Simulation summary

r²SCAN+rVV10 gives CsNbBr6 (F-43m) a ΔEf of -1.30 eV atom⁻¹. r²SCAN+U gives KCo₂F₆ (#8) an average volume per atom of 13.9 Å³/atom. r²SCAN+rVV10 gives Tl₂Zr(BO₃)₂ (#173) a net magnetization of 0.00 μ_B/atom. r²SCAN gives CaAg₂Ge₂ (#139) a calculated band gap of 0.00 eV. r²SCAN+U+rVV10 gives Ni₂SiO₄ (#65) a net magnetization of 0.00 μ_B/atom. HSE06 gives KGeIO₆ (#149) a calculated band gap of 4.64 eV. r²SCAN gives MgAg₂Sn₂ (#164) a ΔEf of 0.03 eV atom⁻¹. HSE06@PBE gives m-ZrO₂ a calculated minimum direct band gap of 5.617 eV. Experimentally, it has a smallest direct gap of 5.3 eV (monoclinic, electron energy loss spectroscopy). PET-OMat-S (machine-learned potential) gives CoPd3Ni2Si3 (I-4m2) an average volume per atom of 14.5 Å³/atom. r²SCAN+U gives CoMn₂F₆ (#15) a largest local moment of 4.27 μB, a magnetization of 0.00 T and an energy of the lowest non-ferromagnetic order relative to the ferromagnetic state of -14 meV per magnetic atom. r²SCAN gives a neutral N monovacancy in ScInN₂ (#166) (+1.6% biaxial strain in the (0001) plane (cubic {111}), 28-atom supercell, referenced to the pure elements) (remark: doubtful: it includes the strain energy of another functional's geometry) an E_f of 3.45 eV. HSE06 predicts that KLi₂P (#59) has a calculated lowest direct bandgap of 1.69 eV. GGA-PBEsol predicts that AgHF₂ (#166) (remark: doubtful; without LO-TO splitting) has a highest Γ-point phonon frequency of 1578 1/cm. PET-OMAD-S (machine-learned potential) predicts that YAlN₂ (#156) (at 3 GPa) has a minimum optical phonon frequency ω_min at the Γ point (imaginary modes negative) of 162.6 1/cm, a κl,avg (300 K) of 19.29 W/(m K), a κL perpendicular to c at 300 K of 21.54 W/(m K), a c-axis phonon thermal conductivity κph at T = 300 K of 14.79 W/(m K) and a directionally averaged lattice thermal conductivity at 300 K without isotope scattering of 19.29 W/(m K). r²SCAN gives Zr₅Sn₃O (#193) a volumetric mass density of 7.74 g/cm³, a ΔE vs. competing phases of 13 meV atom⁻¹, a cohesion energy of 5.71 eV atom⁻¹ and a DOS(EF) of 0.56 per eV per atom. HSE06 predicts that Hg₂AlPSe₂ (#36) has a ΔEf of -0.48 eV atom⁻¹. r²SCAN+rVV10 predicts that K₃RhH₄F₁₀ (#2) has a volumetric mass density of 2.80 g/cm³ and a cohesion energy of 3.71 eV atom⁻¹. GGA-PBEsol predicts that Li₅AuN₂ (#164) (element: Li) has a principal EFG component Vzz at Li of -0.576 10²¹ V/m², a Li quadrupolar asymmetry parameter ηQ of 0.00, a ⁷Li QCC of 0.558 MHz and a pure quadrupole resonance frequency of ⁷Li of 0.279 MHz. LDA gives calcite-type LuBO₃ (remark: doubtful: it includes the strain energy of another functional's geometry) a ΔEf of -3.36 eV atom⁻¹. LDA predicts that an isolated sheet of ZrSSe (#160) (thickness of 2 layers) has an energy of cleavage of 0.28 J m-2. r²SCAN predicts that LaNi₂In (#51) has a ΔEf of -0.42 eV atom⁻¹. r²SCAN+rVV10 gives Cs₂TlScF₆ (#225) a net magnetization of 0.00 μ_B/atom. r²SCAN+U+rVV10 fit to orders predicts that CsMnCl₄ (#127) has a magnon bandwidth W from a fit to the energies of magnetic configurations of 146 meV and a Weiss temperature θ from a fit to spin-configuration energies of 566 K. r²SCAN predicts that MgZrIr₂ (#225) has a phonon-limited resistivity at 300 K along the most conductive direction (r2SCAN) of 7.16 uOhm cm, a ρ_max/ρ_min over crystal directions in r2SCAN of 1, a phonon-limited resistivity at 77 K from the Ziman formula (r2SCAN) of 1.22 uOhm cm, a temperature coefficient of the phonon-limited resistivity at 300 K in r2SCAN of 0.359 % per K, a r2SCAN Drude scattering time τ at 300 K of 153.4 fs and an intraband plasma energy at the r2SCAN level of 2.11 eV. r²SCAN predicts that Ni3Si (Pm-3m) has a Fermi-surface average of vF of 1.563 10⁵ m/s. CHGNet 0.3.0 (machine-learned potential) predicts that Bi-V has a C11 of 48.48 GPa, a C12 of 52.21 GPa and a C44 of -2.98 GPa. r²SCAN, of the electrons alone gives LiTcO4 (Fd-3m) a real part of the refractive index of 1.695 and an optical birefringence of 0.000. r²SCAN gives LaTh₂Zn₉ (#166) an average volume per atom of 19.1 Å³/atom. r²SCAN+rVV10 gives Cs₃Ru₂Cl₉ (#160) a ΔEf of -1.56 eV atom⁻¹. r²SCAN+rVV10 with independent particles and HSE06's gap gives InSBr (#59) an IPA optical dielectric constant of 5.36, a polarization anisotropy of the absorption onset of 0.53 eV, a photovoltaic efficiency limit for an absorber thickness of 500 nm of 3.6 % and a linear absorption coefficient at a wavelength of 589 nm of 0.00 per μm. r²SCAN predicts that PaWB₂ (#62) has a spin polarization of the current (negative for minority spin) of 0.0 %, a lowest intraband plasma frequency over all polarization directions of 1.91 eV, a max. eigenvalue of the ωp tensor of 2.64 eV, a ρλ product of 20.1 10⁻¹⁶ Ω m², a product of bulk resistivity and mean free path along the most favourable axis of 16.2 10⁻¹⁶ Ω m² and a ρ0λ along the worst transport axis of 27.8 10⁻¹⁶ Ω m². SevenNet-l3i5 (machine-learned potential) gives rock-salt ScN (Fm-3m) (+0.75% biaxial strain in the (001) plane) a minimum optical phonon frequency ω_min at the Γ point (imaginary modes negative) of 290.1 1/cm.